PBEsol gives CuCNS [P6₃mc] (remark: without LO-TO splitting) a top zone-centre optical mode of 2197 cm^-1. When CuCNS (3-layer polytype, R3m) is measured, the highest zone-centre phonon is 2173 cm⁻¹ (powder, Raman).
r2SCAN predicts that AlGa₃O₆ [P-1] has a hole effective mass m_h* at 40° from [010] of 2.7 m_e, an effective mass of holes at 37° to the ac-plane normal of 3.8 m_e and a hole effective mass at 3° from the a axis of 7.7 m_e.
r2SCAN + spin-orbit coupling predicts that valence-band holes in C₆H₁₀CdCl₄N₂ [P2₁/c] has a (PF/τ)_max (300 K) of 7.0 ×10¹⁰ W/(m K² s), a (PF/τ)_max (600 K) of 14 ×10¹⁰ W/(m K² s) and a (PF/τ)_max (900 K) of 17 ×10¹⁰ W/(m K² s).
r2SCAN+rVV10 predicts that SnB₂O₃F₂ [P31m] (at 600 K) has a lattice thermal conductivity (k_L) of 5.6 W/mK, a lattice thermal conductivity without isotope scattering of 5.7 W/mK, a κ_ph with boundary scattering for 100 nm grains of 4.2 W/mK, a phonon thermal diffusivity of 1.6 mm²/s, a C_V of 3.42 MJ/(m³ K) and a mode-heat-capacity-weighted average anharmonic linewidth as a percentage of frequency of 2.4.
r2SCAN+rVV10 and r2SCAN gives CsC4O3SF9 [P21] a maximum longitudinal piezoelectric stress coefficient of 0.02 C m⁻², a highest longitudinal piezoelectric charge constant d of 1.7 pC/N, a largest shear component of the piezoelectric strain tensor of 3.4 pC/N, an abs(d_h) of 0.1 pC/N, a highest longitudinal piezoelectric coefficient g of 62.2 mV m/N and a maximum thickness-mode electromechanical coupling coefficient k_t² of 0.1 %.
r2SCAN+U gives Sr3Ti2O6 [Immm] a Ti-site V_zz of -3.76 ×10²¹ V/m², a Ti quadrupolar asymmetry parameter η_Q of 0.77, a Ti quadrupolar coupling magnitude of 22.5 MHz and a max. NQR freq. (Ti) of 4.51 MHz.
r2SCAN predicts that the point defect Sb(Si) (next to 5 Si, 4 Ta and 1 W) in WTaSi₄ [C2/m] (1 in 24) has an a of 12.64 Å, a length of lattice vector b of 3.265 Å, a lattice parameter c of 8.638 Å, an average nearest-neighbor distance at the 10-coordinate dopant site of 2.735 Å and a lattice volume change on a per-atom basis of 1.810 %.
r2SCAN predicts that Fe6Co2N [I4/mmm] has a N quadrupolar coupling magnitude of 1.24 MHz and a max. NQR freq. (N) of 0.932 MHz.
r2SCAN predicts that Sn₃InMg₄Sr₂ [P-4m2] has a worst-axis resistivity scaling figure of merit ρ_0 × λ of 418 ×10⁻¹⁶ Ω m².
r2SCAN+rVV10 gives NiS2F2 [P-1] an average volume per atom of 14.7 Å³/atom.
r2SCAN predicts that Sn₄Co₄YGe₂ [I-42m] has a worst-axis resistivity scaling figure of merit ρ_0 × λ of 27.3 ×10⁻¹⁶ Ω m² and a transport spin polarization P_t of 42 %.
r2SCAN+U gives BaMoP₂O₈ [P-1] a distance to the convex hull of 0.0 meV per atom and a crystallographic density D_x of 4.12 g/cm3.
HSE06+D3(BJ) predicts that C18H12N2O2 [P-1] has a computed smallest direct gap of 1.912 eV. In experiments on C18H12N2O2 (P-1), the optical gap is 2.1 eV (film, UV-Vis absorption onset).
r2SCAN gives the random-alloy phase of Mg₀.₅Sc₀.₅Ni₂Sn [Fm-3m] an average scandium–nickel nearest-neighbour (NN) separation of 2.67 Å and an average magnesium–nickel nearest-neighbour (NN) separation of 2.67 Å.
r2SCAN predicts that Zr3Ag4Zn2 [Cccm] has a σ_abs/V for a small spherical nanoparticle in water at λ = 400–700 nm of 14 μm²/μm³ and a σ_abs/V for a small spherical nanoparticle in water at λ = 700–1350 nm of 3.0 μm²/μm³.
r2SCAN gives the Ti₃Zr₃SiAs₂ (10-10) surface [P-62m] (Zr termination above As) a WF of 3.64 eV.